Reported measurements

- GeO2 (P42/mnm, Z = 2, diffraction): volume of the unit cell (lab-measured) 55.22 Å³, or 9.20 Å³ per atom
- ZrGeO4 (I41/amd, Z = 4, powder, X-ray diffraction): volume of the unit cell (lab-measured) 280.7 Å³, or 11.70 Å³ per atom
- ScUS3 (Cmcm, Z = 4, single crystal, 100 K, single-crystal X-ray diffraction): volume of the unit cell (lab-measured) 416.9 Å³, or 20.84 Å³ per atom
- IrAl (B2, Pm-3m, Z = 1, Ir-rich, nominal 49 at.% Al, powder metallurgy alloy, XRD): volume of the unit cell (lab-measured) 26.65 Å³, or 13.33 Å³ per atom
- Sb2Pd (Pa-3, Z = 4, diffraction): volume of the unit cell (lab-measured) 269.4 Å³, or 22.45 Å³ per atom
- PH13C6O3 (P21/m, Z = 2, 203 K, diffraction): volume of the unit cell (lab-measured) 403.4 Å³, or 8.77 Å³ per atom
- FeSc2S4 (normal cubic spinel, Fd-3m, 56 atoms per cell, powder X-ray diffraction): volume of the unit cell (lab-measured) 1161 Å³, or 20.74 Å³ per atom
- Be2Zr (C32, P6/mmm, 3 atoms per cell): volume of the unit cell (lab-measured) 40.69 Å³, or 13.56 Å³ per atom
- GdRh3B (Pm-3m, 5 atoms per cell, powder): volume of the unit cell (lab-measured) 73.19 Å³, or 14.64 Å³ per atom
- InBi (P4/nmm, 4 atoms per cell): volume of the unit cell (lab-measured) 120.2 Å³, or 30.06 Å³ per atom
- Ca2Sb (tetragonal, I4/mmm, Z = 4): volume of the unit cell (lab-measured) 360.5 Å³, or 30.04 Å³ per atom
- YSnPd2 (Fm-3m, 16 atoms per cell, diffraction): volume of the unit cell (lab-measured) 301 Å³, or 18.81 Å³ per atom
- Zr6Co16Si7 (Mg6Cu16Si7 type, Fm-3m, Z = 4): volume of the unit cell (lab-measured) 1488 Å³, or 12.83 Å³ per atom
- Mg2Ge (CaF2 type, Fm-3m, Z = 4): volume of the unit cell (lab-measured) 260.4 Å³, or 21.70 Å³ per atom
- TlCuF3 (tetragonal distorted perovskite, I4/mcm, Z = 4): volume of the unit cell (lab-measured) 291.1 Å³, or 14.55 Å³ per atom
- Li3NbO4 (C2/m, Z = 2, 300 K, diffraction): volume of the unit cell (lab-measured) 151.7 Å³, or 9.48 Å³ per atom